Computed values

amorphous La44Ta31Al25 oxide by r2SCAN+rVV10 (remark: a learned potential made the glass) → 300 K min. thermal conductivity (Cahill-Pohl) 0.83 W m-1 K-1, κ_min (Cahill-Pohl, high-T limit) 0.91 W m-1 K-1, compressional wave velocity 4.64 km s⁻¹, shear wave velocity 2.42 km s⁻¹
altaite (lead monotelluride) by r2SCAN+rVV10 → average linear thermal expansion coefficient at room temperature 20.0 ppm/°C, thermodynamic Gruneisen parameter (300 K) 2.22, thermal pressure coefficient at room temperature 2.7 MPa/K, volumetric expansion from zero-point vibrations relative to the static lattice 0.30 % of volume, volume V at room temperature 34.83 Å³ per atom, mass density at room temperature 7.98 g/cm^3; vs experiment: linear thermal expansion coefficient 19.8 10⁻⁶/K (300 K), Grüneisen parameter 2.03 (rocksalt, temperature-independent value, diffraction), volume 29.18 Å³/atom (diffraction), density 8.219 g/cm³ (NaCl-type)
orthorhombic SrYAuTe2S (Cmcm) by r2SCAN+rVV10 → hole effective mass along a 0.20 m₀, effective hole mass parallel to b 0.50 m₀, hole mass parallel to the c-axis 1.9 m₀
InGa3Te3Se (P3m1) by LDA (remark: doubtful: the gap is so narrow that the bands may be crossed or inverted) → computed E_g (direct) 0.391 eV
tetragonal lanthanum cobalt antimonide (LaCoSb2) (P4/nmm), (101) surface, 11.9 Å thick film by r²SCAN → mean nearest-neighbour distance 2.761 Å, film thickness measured between the outermost atomic centers 11.35 Å, shortest interatomic distance 2.467 Å
elemental bismuth-I, holes by r2SCAN+SOC (remark: The undoped crystal's own electrons and holes change the coefficient by 10 μV/K or more up to 10¹⁹ per cm³ at 300 K, up to 10²⁰ at 600 K and up to 10²⁰ at 900 K, and the second set's often at heavier doping and lower temperature too. Those values, of which some even have their sign reversed, hang on the overlap, and on giving electrons and holes the same relaxation time. r2SCAN can close a real gap. HSE06 gives these bands no gap) → (PF/τ)_max (300 K, abs(S) ≥ 100 μV/K) 62 ×10¹⁰ W/(m K² s)
NbAuAl (I4mm), (110) surface, 8.4 Å film by HSE06 → workfunction 4.2 eV
stibnite (diantimony trisulfide), -0.75% uniaxial strain parallel to [001] by r2SCAN+D3(BJ) → average electron effective mass 0.41 m₀